{"formula": "ZnMoO4", "sg": "I41/a", "measured": "ZnMoO4 (P2/c): highest zone-centre phonon = 878 cm⁻¹ (powder, FT-Raman)", "xc": "DFT (LDA)", "remark": "doubtful: it relaxed to a cell whose proportions differ from the given one's by over 8%; without LO-TO splitting", "highest Γ-point phonon frequency [cm⁻¹]": 845}
{"formula": "ZnHg4S5", "sg": "#119", "case": "+0.5% uniaxial strain parallel to [100]", "xc": "DFT-PBEsol", "remark": "without LO-TO splitting", "highest Γ-point phonon frequency [cm⁻¹]": 280}
{"formula": "NaAgLiSb", "sg": "P63mc", "case": "+1% biaxial strain in the (0001) plane", "xc": "PET-OMat-S (machine-learned potential)", "remark": "without LO-TO splitting", "highest Γ-point phonon frequency [cm⁻¹]": 299}
{"formula": "Zn4SnSe5", "sg": "#44", "case": "ε_biax = +1% in the (001) plane, all other strains zero", "xc": "DFT-PBEsol", "remark": "without LO-TO splitting", "highest Γ-point phonon frequency [cm⁻¹]": 218}
{"formula": "Ba2AlNbS6", "sg": "R-3m", "xc": "DFT-r2SCAN", "remark": "has imaginary modes; without LO-TO splitting", "highest Γ-point phonon frequency [cm⁻¹]": 438}
{"formula": "AuGaSe2O8", "sg": "C2/m", "xc": "DFT-r2SCAN", "remark": "without LO-TO splitting", "highest Γ-point phonon frequency [cm⁻¹]": 932}
{"formula": "VCa3N3", "sg": "#63", "xc": "DFT-r2SCAN", "remark": "without LO-TO splitting", "highest Γ-point phonon frequency [cm⁻¹]": 777}
{"formula": "GaMn2Ti", "sg": "#225", "case": "biaxial ε_∥ = -1.2%, (001) plane", "xc": "DFT-r2SCAN", "remark": "doubtful; without LO-TO splitting", "highest Γ-point phonon frequency [cm⁻¹]": 250}
{"formula": "Al2Ga3P5", "sg": "#44", "xc": "DFT-r2SCAN", "remark": "without LO-TO splitting", "highest Γ-point phonon frequency [cm⁻¹]": 451}
{"formula": "MgBaSi", "sg": "#62", "xc": "PET-OMAD-S (machine-learned potential)", "remark": "without LO-TO splitting", "highest Γ-point phonon frequency [cm⁻¹]": 251}
{"formula": "ZnAg3La2", "sg": "#8", "xc": "PET-OMat-S (machine-learned potential)", "remark": "without LO-TO splitting", "highest Γ-point phonon frequency [cm⁻¹]": 154}
{"formula": "ZnMg2Te3", "sg": "#9", "xc": "r2SCAN+rVV10", "remark": "without LO-TO splitting", "highest Γ-point phonon frequency [cm⁻¹]": 270}